Calculated properties

vdW-DF-C09 predicts that sulfur dioxide [P2_12_12_1, orthorhombic] has a lowest optical phonon frequency at Γ (imaginary shown as negative) of 68.52 cm⁻¹.

PBEsol gives Ir2NbRh [P4/mmm, tetragonal] (on the lattice of NbRhCo2) a lowest optical phonon frequency at Γ (imaginary shown as negative) of 193.6 cm⁻¹, a basal-plane ρe-ph at 300 K of 3.844 uOhm cm, a c-axis electron-phonon resistivity at 300 K of 4.171 uOhm cm, a λ of 0.172 and an electron mean free path at 300 K of 28.57 nm.

HSE06 predicts that indium(I) selenide [P-3m1, trigonal] (on the lattice of In2Te) has a lowest optical phonon frequency at Γ (imaginary shown as negative) of 56.29 cm⁻¹.

HSE06 gives Al2GaIn [P4/mmm, tetragonal] a lowest optical phonon frequency at Γ (imaginary shown as negative) of 41.77 cm⁻¹.

HSE06+D3(BJ) predicts that S3TeZr2 [P3m1, trigonal] (on the lattice of Pt2S3Te) (remark: doubtful: it relaxed to a cell whose proportions differ from the given one's by over 8%) has a lowest optical phonon frequency at Γ (imaginary shown as negative) of 90.81 cm⁻¹.

PBEsol gives N4ZnZr3 [I4/mmm, tetragonal] a lowest optical phonon frequency at Γ (imaginary shown as negative) of 116.7 cm⁻¹, a basal-plane ρe-ph at 300 K of 20.55 uOhm cm, a c-axis electron-phonon resistivity at 300 K of 53.71 uOhm cm, a λ of 0.673 and an electron mean free path at 300 K of 5.095 nm.

rev-vdW-DF2 gives AlKS2 [I-42d, tetragonal] a lowest optical phonon frequency at Γ (imaginary shown as negative) of 77.94 cm⁻¹.

r2SCAN gives Ge2PbSi8Sn [P1, triclinic] a lowest optical phonon frequency at Γ (imaginary shown as negative) of 61.33 cm⁻¹.

PBEsol gives BaWAs3 [C2/m] (at 4.5 GPa) a lowest optical phonon frequency at Γ (imaginary shown as negative) of 55.37 cm⁻¹.

HSE06+D3(BJ) predicts that C6H10N2O4 [Ibam, orthorhombic] (at 4.5 GPa) has a lowest optical phonon frequency at Γ (imaginary shown as negative) of 85.65 cm⁻¹.

PET-OMat-S (machine-learned potential) predicts that Mo3RuV4 [P4/mmm, tetragonal] has a lowest optical phonon frequency at Γ (imaginary shown as negative) of 69.57 cm⁻¹.

r2SCAN predicts that AlGaIn3P5 [Cm, monoclinic] (at 2 GPa) has a lowest optical phonon frequency at Γ (imaginary shown as negative) of 63.48 cm⁻¹, a mean high-frequency relative permittivity of 8.948 and a mean long-wavelength refractive index of 2.991.

LC-ωPBE predicts that NbO6ScSr2 [R-3, rhombohedral] (on the lattice of Sr2ScBiO6) has a lowest optical phonon frequency at Γ (imaginary shown as negative) of 16.32 cm⁻¹.

HSE06 gives CsCu3SSe [P3m1, trigonal] a lowest optical phonon frequency at Γ (imaginary shown as negative) of 49.30 cm⁻¹.

vdW-DF-cx gives B2 CoAl [Pm-3m] (+3.6% shear strain between [110] and [001]) a lowest optical phonon frequency at Γ (imaginary shown as negative) of 313.2 cm⁻¹.

PET-OMat-S (machine-learned potential) gives Ta2Ti2GeSi [P4mm] a lowest optical phonon frequency at Γ (imaginary shown as negative) of 86.58 cm⁻¹.

vdW-DF3-opt2 predicts that methane [I-43m, cubic] (remark: doubtful: the pseudopotential, basis or grid may have caused an error) has a lowest optical phonon frequency at Γ (imaginary shown as negative) of 166.0 cm⁻¹.

PBEsol predicts that AgTaCl6 [R-3] (-0.75% biaxial strain in the (0001) plane) has a lowest optical phonon frequency at Γ (imaginary shown as negative) of 48.70 cm⁻¹.

HSE06 gives ferroelectric lithium niobate (+0.5% biaxial strain in the (11-20) plane) a lowest optical phonon frequency at Γ (imaginary shown as negative) of 152.6 cm⁻¹.

r2SCAN predicts that beta-beryllium oxide has a lowest optical phonon frequency at Γ (imaginary shown as negative) of 186.8 cm⁻¹, an average lattice thermal conductivity at 300 K of 189.4 W/(m K), a lattice contribution to the thermal conductivity normal to the c axis at 300 K of 147.4 W/(m K), a κph ∥ c at 300 K of 273.5 W/(m K) and an isotopically pure lattice thermal conductivity κ_pure at 300 K, averaged over x, y and z of 191.1 W/(m K). Experimentally, BeO (P63mc) has a thermal conductivity of 370 W/(m K) (300 K). Experimentally, BeO (bromellite, P63mc) has a thermal conductivity of 370 W/(m K) (in the basal plane). Experimentally, BeO (wurtzite, P63mc) has a thermal conductivity of 250 W/(m K) (ceramic).

PBEsol+D3 gives Cs2ZnCl4 [I4/mmm] a lowest optical phonon frequency at Γ (imaginary shown as negative) of 49.84 cm⁻¹.

HSE06 gives AgH5Rb4 [R-3m, rhombohedral] a lowest optical phonon frequency at Γ (imaginary shown as negative) of -436.0 cm⁻¹.

HSE06 predicts that SnSe2 [I4/mcm] (remark: doubtful: differences from other cells or methods may come from unequal k-meshes, smearings or other settings) has a lowest optical phonon frequency at Γ (imaginary shown as negative) of -49.47 cm⁻¹.

PBEsol predicts that Al2AuTi3 [P4/mmm, tetragonal] has a lowest optical phonon frequency at Γ (imaginary shown as negative) of 90.79 cm⁻¹, a basal-plane ρe-ph at 300 K of 22.51 uOhm cm, a c-axis electron-phonon resistivity at 300 K of 44.97 uOhm cm, a λ of 0.423 and an electron mean free path at 300 K of 4.311 nm.